When intermetallic Ca2Co3Zn (R-3m, no. 166) is calculated with DFT-HSE06, the theoretical energy band gap is 0.0 eV. We ran DFT-r2SCAN on hafnium titanium gold carbide (Hf2TiAuC) (P4/mmm, no. 123) and found that its atomic volume is 16 A^3/atom. When GaIBr (C2/m, no. 12) is calculated with rVV10, the average electron effective mass is 0.28 mₑ. We ran DFT-PBEsol on yttrium zirconium carbide (YZrC2) (P4/mmm, no. 123) and found that its ab-plane electron-phonon resistivity at 300 K is 11.17 μΩ·cm, its phonon-limited resistivity along the c axis at 300 K is 12.90 μΩ·cm and its electronic MFP λ_e (T = 300 K) is 9.339 nm. When lithium molybdenum oxide (LiMoO2) (R-3m, no. 166) is calculated with r²SCAN+U, the bulk modulus B_0 is 105 GPa. When BaSi2O5 (Pnma, no. 62) is calculated with an estimate of Ce³⁺'s light (r²SCAN+U ΔSCF and a learned potential's force constants), the Ce(III) luminescence Stokes shift (est.) is 0.23 eV and the estimated bandwidth of each component of the Ce³⁺ emission doublet at 300 K is 192 meV. We ran DFT-HSE06 on potassium lutetium telluride (KLuTe2) (P63/mmc, no. 194) and found that its theoretical lowest direct bandgap is 2.99 eV, its theoretical E_g (with SOC) is 1.67 eV and its theoretical SOC-corrected minimum direct gap is 2.69 eV. When intermetallic MoCu5 (P-62m, no. 189) is calculated with DFT-r2SCAN, the bulk modulus B_0 is 181 GPa. We ran r²SCAN+U on lanthanum copper oxide (La2Cu2O5) (C2/c, no. 15) and found that its formation energy with respect to competing phases is 30 meV atom⁻¹. We ran DFT-r2SCAN on Th2(CN2)N2 (I4/mmm) and found that its average electron effective mass is 0.66 mₑ. When Zn6S3Se2Te (P3m1) (+0.75% biaxial strain in the (0001) plane) is calculated with SevenNet-l3i5+D3(BJ) (machine-learned potential), the total energy per atom referenced to zero strain is 0.853 meV atom⁻¹ and the average in-plane stress (tensile positive) is 0.817 GPa. When the (111) surface plane of Cu(CO)(N2)(BF4) (Cm, no. 8) is calculated with r²SCAN+U+rVV10, the surface formation energy is 0.1 J m⁻².